Computed values

r2SCAN+rVV10 predicts that C$_{10}$H$_6$Cl$_2$N$_2$S$_2$ (P-1) has a volume per atom of 12.2 Å³ per atom. Experimentally, it has a volume of 12.72 Å³/atom (153 K, diffraction).
r²SCAN gives Y$_5$PtZn$_4$ (P4/mmm) an elastic constant C$_{11}$ of 117 GPa, an elastic constant C$_{12}$ of 55.1 GPa, an elastic constant C$_{13}$ of 52.5 GPa, an elastic constant C$_{33}$ of 105 GPa, an elastic constant C$_{44}$ of 46.0 GPa and an elastic constant C$_{66}$ of 47.7 GPa.
r²SCAN predicts that Y8CoCu2 (C2/m) has a Cu quadrupolar coupling constant C$_Q$ (absolute value) of 21.8 MHz and a highest nuclear quadrupole resonance frequency of copper of 11.4 MHz.
r2SCAN + SOC predicts that electron carriers in Ca$_3$LaRhO$_6$ (R-3c) has a thermoelectric power (TEP) at 600 K with doping of 1e+18 per cubic centimetre of -839 μV K⁻¹, a thermoelectric power (TEP) at 600 K with doping of 1e+19 per cubic centimetre of -640 μV K⁻¹, a thermoelectric power (TEP) at 600 K with doping of 1e+20 per cubic centimetre of -442 μV K⁻¹ and a thermoelectric power (TEP) at 600 K with doping of 1e+21 per cubic centimetre of -242 μV K⁻¹.
r²SCAN gives MnNb$_4$C$_2$S$_4$ (P2/m) an electric field gradient V$_{zz}$ at Mn of -2.25 ×10²¹ V/m², an EFG asymmetry parameter η at the Mn site of 0.71, a Mn quadrupolar coupling constant C$_Q$ (absolute value) of 18.0 MHz and a highest nuclear quadrupole resonance frequency of manganese of 4.98 MHz.
r²SCAN predicts that the (110) face of HoNi4Al (Cmmm, #65) (spin polarisation off) has a surface energy γ of 1.94 J/m^2.
r²SCAN gives Ba$_3$Zn$_9$Al$_2$ (Immm) a λ$_{dip}$ (reflectance) of 490 nm and a reflectivity at the bottom of the spectral dip of 58 %.
r2SCAN with HSE06 band edges gives C$_{\mathrm{O}}$ in KTP-type rubidium titanyl phosphate (position 4a, x/a = 0.11, y/b = 0.81, z/c = 0.53) a zero-phonon line energy E$_{ZPL}$ for capture of a hole by the defect with charge +1 of 2.89 eV, a relaxation energy E$_{rel}$ (hole capture, initial charge +1) of 1.27 eV, an average phonon energy ⟨ħω⟩ for hole trapping at a defect of charge +1 of 92 meV, a PL peak position for radiative hole capture by the +1 charge state of 1.62 eV and an emission FWHM at 300 K for hole capture in charge state +1 of 0.83 eV.